Calculated properties

According to r2SCAN, the (331) surface of Cs2MoSiN4 (space group F-43m, #216) has a specific surface energy of 0.90 J/m².

According to LDA, the (11-20) surface of Ta2NbWC2 (tantalum niobium tungsten carbide) (space group P3m1, #156) (film 6.2 angstroms in thickness) (remark: doubtful: it includes the strain energy of another functional's geometry) has a specific surface energy of 3.97 J/m².

At the RPA@r2SCAN level, YSO (space group C2/m, #12) (Cm site ordering, fraction of unlike pairs = 54%) (remark: doubtful: it includes the strain energy of another functional's geometry) shows a relative energy vs. the Cm ordering with 82% heteroatomic pairs of 262.9 meV atom⁻¹.

At the r2SCAN level, MgAuGe (magnesium gold germanide) (space group F-43m, #216) shows a Drude plasma energy ħΩ_p of 6.66 eV, a root-mean-square Fermi velocity of 9.87 ×10⁵ m/s and a resistivity–mean free path product (ρλ) of 11.5 ×10⁻¹⁶ Ω m².

As measured, TeO3 (R-3c) has a volume of 11.27 Å³/atom (diffraction). According to r2SCAN+rVV10, tellurium trioxide (space group R32, #155) has a mean atomic volume of 11.0 Å3/atom.

At the r2SCAN level, intermetallic Sr2Ag5Ga3 (space group P-4m2, #115) shows a CIELAB lightness of 86, a color coordinate a* of -1, a CIELAB yellow-blue coordinate b* of 3 and a C* value in CIELAB color space of 3.

According to r2SCAN+rVV10, Tl2LaAcS4 (thallium lanthanum actinium sulfide) (space group P2/m, #10) has a conduction-band effective mass of 1.50 m_0.

At the r2SCAN+rVV10 level, Ca3Pd2Sb4 (calcium palladium antimonide) (space group C2/m, #12) shows a Drude plasma energy ħΩ_p of 2.87 eV, a root-mean-square Fermi velocity of 4.30 ×10⁵ m/s, a resistivity–mean free path product (ρλ) of 27.6 ×10⁻¹⁶ Ω m², a minimum plasma energy ħω_p of 1.90 eV, a largest intraband plasma frequency of 3.31 eV and a ρλ product along the best axis of 21.6 ×10⁻¹⁶ Ω m².

According to r2SCAN, copper(III) fluoride (space group R-3c, #167) (at a temperature of 600 K) has a frequency below which phonons contribute 50% of κL in 100 nm grains of 101 1/cm and a frequency below which phonons contribute 90% of κL in 100 nm grains of 306 1/cm.

At the r2SCAN+rVV10 with HSE06 band edges level, a Si_Ga center in Ba2GaGeN (space group P21/m, #11) (remark: further charges may be stable) shows a (1+/0) CTL above the VBM of 0.37 eV and a (1+/0) CTL below the CBM of 0.01 eV.

At the r2SCAN with HSE06 band edges level, a N_O center in SrBe3O4 (strontium beryllium oxide) (space group P-62c, #190) (6g site at (0.33, 0, 0), under growth conditions most favorable to the defect) shows a formation energy at the VBM for charge state +2 of -0.05 eV, a formation energy at the VBM for charge state +1 of 0.99 eV, a formation energy at the VBM for charge state 0 of 2.06 eV and a formation energy at the VBM for charge state -1 of 4.79 eV.

At the r2SCAN+rVV10 level, fcc Rh(100)/M'-GdTaO4(001) (remark: this method failed a lab check: work of separation) shows a work of separation of 1.61 J/m².

According to r2SCAN+SOC, ordered Sn0.5Ge0.5S (space group Pmc21, #26) (remark: The undoped crystal's own electrons and holes change the coefficient by 10 μV/K or more up to 10¹⁸ per cm³ at 900 K, and the second set's often at heavier doping and lower temperature too. Those values hang on the gap, and on giving electrons and holes the same relaxation time. r2SCAN usually makes a gap too narrow. HSE06 gives these bands a gap of 1.28 eV) has an intrinsic carrier density at 600 K of 1.7e+15 cm^-3 and an intrinsic carrier density at 900 K of 1.3e+17 cm^-3.

According to r2SCAN+rVV10, glassy Al-doped ZrO2 (10 cation % Al) (remark: a learned potential made the glass) has a dielectric constant (electronic part) of 4.47 and a static relative permittivity of 22.6.

At the r2SCAN+U+rVV10 level, KMoH2Cl8 (space group P-1, #2) shows an E_above_hull of 31 meV atom⁻¹ and a density of 2.27 g/cm³.

At the r2SCAN level, K4MgPu3O12 (space group Im-3m) shows a modulus of the Pu atomic spin moment with SO coupling of 1.84 μ_B and a net spin moment with SOC of 5.65 μB per formula unit.

According to r2SCAN, the (01-15) surface of Ti4SiC3 (space group R-3m, #166) has a work function of 3.67 eV.

According to r2SCAN+SOC, CaMgGeCl6 (space group P42nm) has a r2SCAN band gap with spin-orbit coupling of 4.07 eV.

At the r2SCAN level, intermetallic Cr2NiRh6 (space group Fmmm, #69) shows a μ_Cr of 2.45 μ_B and a μ_Ni of -0.59 μ_B.

At the r2SCAN level, the (010) surface of Sc3IrZn2 (space group Cmmm) shows a specific surface energy of 1.51 J/m².

Experiment gives CsH2PO4 (P21/m) a formation enthalpy of -374 kcal/mol (298 K). According to revPBE, monoclinic cesium dihydrogen phosphate (space group P21/m, #11) has a ΔEf of -1.71 eV/atom.

According to PBEsol, Ca3GdNP2 (space group Immm, #71) has a mean atomic volume of 21.9 Å3/atom.

According to PBEsol, MgCdY6In4 (space group P4/mmm) has a mean atomic volume of 25.5 Å3/atom.

According to r2SCAN+rVV10, CsAcPo2 (space group R-3m, #166) has an E_above_hull of 0.0 meV atom⁻¹, a cohesive energy (E_coh) of 3.90 eV/atom, a density of 6.71 g/cm³ and a ΔEf with SOC of -1.434 eV/atom.

According to r2SCAN, AcRuTlH6 (actinium ruthenium thallium hydride) (space group P3m1, #156) has a conduction-band effective mass of 1.00 m_0.

At the r2SCAN+SOC level, mobile electrons in NaBaSbS3 (space group P21/c, #14) shows a maximum S²σ/τ at 300 K of 9.7 ×10¹⁰ W/(m K² s), a maximum S²σ/τ at 600 K of 20 ×10¹⁰ W/(m K² s) and a maximum S²σ/τ at 900 K of 28 ×10¹⁰ W/(m K² s).

At the r2SCAN level, Ba5Bi2O10 (space group Cc) shows an electron–LO-phonon coupling constant αe of 3.08, an electron polaron binding energy Ep of 127 meV, a conduction-band polaron mass of 1.3 m_0 and an average LO phonon energy of 40 meV.

At the r2SCAN+rVV10 level, CH5ClNO3PZn (space group P21/c) shows a stiffness matrix element C11 of 54.8 GPa, a stiffness matrix element C12 of 20.3 GPa, a stiffness matrix element C13 of 32.3 GPa, a stiffness matrix element C22 of 47.5 GPa, a stiffness matrix element C23 of 23.5 GPa and a stiffness matrix element C33 of 51.9 GPa.

At the r2SCAN level, intermetallic TaW2Mo3 (space group P4/mmm, #123) shows a partial DOS of Ta 5d states at EF per eV and Ta atom of 0.27, a partial DOS of W 5d states at EF per eV and W atom of 0.22 and a partial DOS of Mo 4d states at EF per eV and Mo atom of 0.51.

At the r2SCAN level, Ir8In (space group I4/mmm) shows a CIELAB lightness of 86, a color coordinate a* of 0.00, a CIELAB yellow-blue coordinate b* of 4 and a C* value in CIELAB color space of 4.

At the r2SCAN+rVV10 level, a V_Te× center in 3R-molybdenum ditelluride (3a site (0, 0, 0.25), Te-rich conditions) shows an unrelaxed formation energy E_f of 3.10 eV and a variation of the total magnetic moment of 0.0 μ_B.

According to PET-MAD-S 1.6 (machine-learned potential), Ta2TiMoP4 (tantalum titanium molybdenum phosphide) (space group P3m1, #156) has a mean atomic volume of 15.2 Å3/atom.